DFT results

WCrB2 [I41md] by r2SCAN → C$_{11}$ 509 GPa, C$_{12}$ 145 GPa, C$_{13}$ 181 GPa, C$_{33}$ 542 GPa, C$_{44}$ 229 GPa, C$_{66}$ 265 GPa
InPdRbCl$_6$ [No. 149] by r2SCAN+rVV10 → m$_e$* (DOS) 15 m₀, N$_C$ (300 K) 1.4e+21 cm⁻³, energy offset of the next same-spin conduction band 0.00 eV, hole effective mass m$_h$* 31 m₀, hole density-of-states effective mass 18 m₀, valence band effective density of states N$_v$ at 300 K 2e+21 cm⁻³
Ni$_2$BaP$_3$ [No. 63] by r2SCAN → C$_{44}$ 25.6 GPa, C$_{55}$ 64.3 GPa, C$_{66}$ 23.2 GPa
Ca$_3$Si$_2$O$_6$(OH)$_2$·2H$_2$O [No. 9] by a hybrid's calculation of manganese's light (HSE06 ΔSCF on r2SCAN+U's structure, scaled to measurement) → E$_{em}$(Mn²⁺) 2.209 eV
ordered GdI$_{0.5}$Cl$_{2.5}$ [No. 6] by PBEsol ΔSCF, scaled to measurement → estimated position of the lowest-energy 4f–5d absorption of trivalent cerium 3.36 eV
(100) VCr$_2$O$_6$ surface [No. 136] by r2SCAN → WF 6.60 eV
Pd$_4$IrSc$_5$ [No. 123] by r2SCAN → inverse volume compressibility 130 GPa
Cu2InBSe4 [I-4], electrons by HSE06 with spin–orbit coupling → Seebeck coefficient (1e+18 cm⁻³ doping, 900 K) -402 μV/K, Seebeck coefficient (1e+19 cm⁻³ doping, 900 K) -215 μV/K, Seebeck coefficient (1e+20 cm⁻³ doping, 900 K) -101 μV/K
pirquitasite (AZTS) [No. 82], Pb incorporated on the Sn sublattice, on 1 of 4 sublattice sites by HSE06 → theoretical E$_{gap}$ (HOMO-LUMO) 1.177 eV
Ni$_5$Mn$_4$ [No. 139], (001) plane strained biaxially by -1.5% by CHGNet 0.3.0 (machine-learned potential) (remark: not the ground state) → V/N 11.7 Å³ per atom
CuSb$_2$Xe$_4$F$_{20}$ [No. 82] by r2SCAN+U+rVV10 → mean atoms-in-molecules (AIM) basin volume for Cu 8.7 Å3, mean atoms-in-molecules (AIM) basin volume for Sb 8.2 Å3, mean atoms-in-molecules (AIM) basin volume for Xe 31.6 Å3, mean atoms-in-molecules (AIM) basin volume for F 15.6 Å3
half-Heusler YNiSb (100)/trigonal ZrSe$_2$ (0001) by r2SCAN+rVV10 → work per unit area to separate the interface into two free surfaces 1.07 J/m², minimum interfacial distance 2.29 Å, interfacial dipole energy -1.51 eV
InAl4N5 [R3m] by optB88-vdW → theoretical electronic band gap 1.42 eV; vs lab value: Al0.8In0.2N (alloy, P63mc): band gap 4.24 eV (film, along c, 300 K, spectroscopic ellipsometry)
tetragonal Dy-Fe-Ga compound Dy₂FeGa₈ [P4/mmm] by r2SCAN (remark: metallic, and in good metals electrons carry most of the heat) → ratio of bulk to shear moduli (K/G) 1.54, longitudinal elastic wave velocity (v$_l$) 4.34 km s⁻¹, transverse elastic wave velocity v$_t$ 2.56 km s⁻¹, Debye-averaged speed of sound 2.84 km s⁻¹, Debye temp. 323 K, minimum phonon thermal conductivity 0.77 W/(m K)
VPbNa$_2$Cl$_6$ [No. 146] by r2SCAN+U+rVV10 → valence band effective density of states N$_v$ at 300 K 5.5e+20 cm⁻³, energy separation to the next valence band of the same spin 0.02 eV, depth of the opposite-spin valence-band top below the VBM 1.73 eV
MnVB$_2$ [No. 62] by r2SCAN → V 3d projected DOS at the Fermi level (states/eV per V atom) 0.93, Mn 3d projected DOS at the Fermi level (states/eV per Mn atom) 0.86, B 2p projected DOS at the Fermi level (states/eV per B atom) 0.081
Ir$_3$Rh$_3$Ta$_2$ [No. 47] by r2SCAN (remark: metallic, and in good metals electrons carry most of the heat) → ratio of bulk to shear moduli (K/G) 1.62, longitudinal elastic wave velocity (v$_l$) 5.72 km s⁻¹, transverse elastic wave velocity v$_t$ 3.33 km s⁻¹, Debye-averaged speed of sound 3.69 km s⁻¹, Debye temp. 450 K, minimum phonon thermal conductivity 1.2 W/(m K)
GaCu$_2$BS$_4$ [No. 82] by PET-OMAD-S+D3(BJ) (machine-learned potential) → V/N 15.5 Å³ per atom
orthorhombic barium calcium magnesium antimonide BaCaMgSb₂ [Cmc2₁] by r2SCAN with spin–orbit coupling (remark: The undoped crystal's own electrons and holes change the coefficient by 10 μV/K or more up to 10¹⁸ per cm³ at 600 K and up to 10¹⁹ at 900 K, and the second set's often at heavier doping and lower temperature too. Those values hang on the gap, and on giving electrons and holes the same relaxation time. r2SCAN usually makes a gap too narrow. HSE06 gives these bands a gap of 0.63 eV) → electrical conductivity per relaxation time σ/τ of the undoped material at 300 K 7e-05 ×10¹⁸ per Ω m s, electrical conductivity per relaxation time σ/τ of the undoped material at 600 K 0.024 ×10¹⁸ per Ω m s, electrical conductivity per relaxation time σ/τ of the undoped material at 900 K 0.22 ×10¹⁸ per Ω m s
Sc$_{12}$K$_2$Ge$_3$S$_{12}$ [No. 12] by r2SCAN → B$_0$ 61 GPa
(015) In$_2$Cs$_2$Sb$_2$I surface [No. 71] by r2SCAN+rVV10 → WF 3.44 eV
vanadium(III) oxide bromide [No. 59] by r2SCAN+rVV10 → interlayer slip barrier per unit area 4.13 meV/Å², sliding barrier ΔE$_{slide}$ (larger value if there are two inequivalent gaps) 4.13 meV/Å²
strontium dihydroxide [No. 62] by r2SCAN → ratio of bulk to shear moduli (K/G) 1.83, longitudinal elastic wave velocity (v$_l$) 4.65 km s⁻¹, transverse elastic wave velocity v$_t$ 2.61 km s⁻¹, Debye-averaged speed of sound 2.91 km s⁻¹, Debye temp. 382 K, minimum phonon thermal conductivity 1.1 W/(m K)
Zr$_7$Sr$_2$O$_{16}$ [No. 148], p-type carriers by HSE06 with spin–orbit coupling → Seebeck coefficient (1e+18 cm⁻³ doping, 600 K) 718 μV/K, Seebeck coefficient (1e+19 cm⁻³ doping, 600 K) 520 μV/K, Seebeck coefficient (1e+20 cm⁻³ doping, 600 K) 322 μV/K, Seebeck coefficient (1e+21 cm⁻³ doping, 600 K) 132 μV/K
Al$_2$Pd$_3$NiZr$_2$ [No. 156] by r2SCAN → plasma frequency ω$_p$ 4.35 eV, Fermi velocity v$_F$ (rms) 4.17 ×10⁵ m/s, interconnect figure of merit ρλ 11.7 ×10⁻¹⁶ Ω m², plasma frequency along the direction where it is lowest 3.45 eV, largest intraband plasma frequency 4.74 eV, product of resistivity and electron mean free path along the most favourable axis 10.2 ×10⁻¹⁶ Ω m²
NaLiCa2AsP [Pm], 2 + 2 superlattice by r2SCAN (remark: doubtful) → directional harmonic mean hole mass ⟨1/m$_h$*⟩⁻¹ 2.408 m₀
Mo$_4$WV$_4$ [No. 139] by r2SCAN → theoretical band gap including spin-orbit coupling 0.00 eV
Al$_2$CuNi$_3$Ti$_2$ [No. 156] by r2SCAN → mean atoms-in-molecules (AIM) basin volume for Ti 10.2 Å3, mean atoms-in-molecules (AIM) basin volume for Ni 18.1 Å3, mean atoms-in-molecules (AIM) basin volume for Cu 16.9 Å3, mean atoms-in-molecules (AIM) basin volume for Al 7.2 Å3
GaCrMo$_2$ [No. 40] by r2SCAN → minimum Mo–Cr interatomic distance 2.41 Å, distance between nearest molybdenum atoms 2.45 Å, minimum Cr–Ga interatomic distance 2.66 Å
Sn$_2$Zn$_2$AsP$_3$ [No. 5] by r2SCAN → electron effective mass at 31° from the c axis 0.085 m₀, electron effective mass along the b axis 0.088 m₀, electron effective mass m* along a direction tilted 31° from the reciprocal axis a* 0.096 m₀
ZrCs$_2$Se$_3$ [No. 63] by r2SCAN+rVV10 → vibrational free energy F$_{vib}$ at T = 50 K 18 meV/atom, vibrational free energy F$_{vib}$ at T = 100 K 9 meV/atom, vibrational free energy F$_{vib}$ at T = 200 K -23 meV/atom, vibrational free energy F$_{vib}$ at T = 298 K -67 meV/atom, vibrational free energy F$_{vib}$ at T = 600 K -246 meV/atom, vibrational free energy F$_{vib}$ at T = 1000 K -543 meV/atom
CuTa [No. 63] by HSE03 → theoretical electronic band gap 0.00 eV